DFT results

yttrium fluoroselenide (YSeF) in #186, on the lattice of BiSeF | DD-r²SCANH | calculated direct band gap 4.691 eV
β-antimony tetroxide | HSE06 hybrid DFT | calculated direct band gap 3.512 eV [experimental value: SbO2 (Pna21): band gap = 3.26 eV (powder, UV-vis absorption at room temperature)]